Calculated properties

## Sr2MnNbO6 (C2/c, monoclinic)
r2SCAN+U results
mean Bader effective charge Q_B of Sr: 1.63 e
mean Bader effective charge Q_B of Mn: 1.86 e
mean Bader effective charge Q_B of Nb: 2.81 e
mean Bader effective charge Q_B of O: -1.32 e

## (100)-oriented Y5Al surface (P4/mmm, tetragonal), terminated by a half-occupied layer of Y2Al, with 3 Y beneath
r2SCAN results
surface energy γ: 1.2 J m-2

## β-Si3N4 (P63/m), O on N's site next to interstitial O
HSE06 results
remark: the host may rearrange around O_i(-2)
E_bind (O_N[1+] + O_i[2-] → (O_N–O_i)[1-], isolated defects minus complex): 3.35 eV

## AcSiBr (R-3m)
r2SCAN+rVV10 results
shortest Si–Si distance: 2.48 Å
d_NN(Ac–Br): 3.17 Å

## Ca2Ir3As4 (Fmmm, orthorhombic)
r2SCAN results
reflectance (λ = 450 nm): 48 %
reflectance (λ = 550 nm): 46 %
reflectance (λ = 633 nm): 45 %
reflectance (λ = 650 nm): 45 %

## Y8Sb3Te4 (C2/m, monoclinic), Sb-site Nb (NbSb) (site 1 of 2), 1 out of 6
r2SCAN results
ΔE_sub: 5.0 eV

## MnP2O7 (P6_3/m, hexagonal)
r2SCAN+U results
magnetization M: 0.3 Bohr magnetons per atom

## BeCu2SnSe4 (Ama2, orthorhombic)
mTASK results
density of electronic states g(E) within roughly 0.4 eV on either side of the Fermi level: 0.293 states/eV per atom

## Cs6MgGe8 (Fmm2, orthorhombic)
HSE06 results
E_f: -0.2 eV atom⁻¹

## Os (P63/mmc)
r2SCANh results
Θ_D: 496 K
measured: Debye temperature 500 K (compiled low-temperature limit)

## Sr2CoO3Cl (P2_1/m, monoclinic)
HSE06 results
maximum absolute local magnetic moment on Co (atomic-sphere integration): 2.88 μB
maximum absolute local magnetic moment on O (atomic-sphere integration): 0.26 μB
measured: Sr2CoO3Cl (P4/nmm): ordered moment 2.82 μB (for Co, at 3 K, by neutron diffraction, on a powder)

## Sn2ZrS4Te2 (P-3m1, trigonal), at p = 8 GPa
r2SCAN+rVV10 results
density of electronic states g(E) within roughly 0.2 eV on either side of the Fermi level: 0.285 states/eV per atom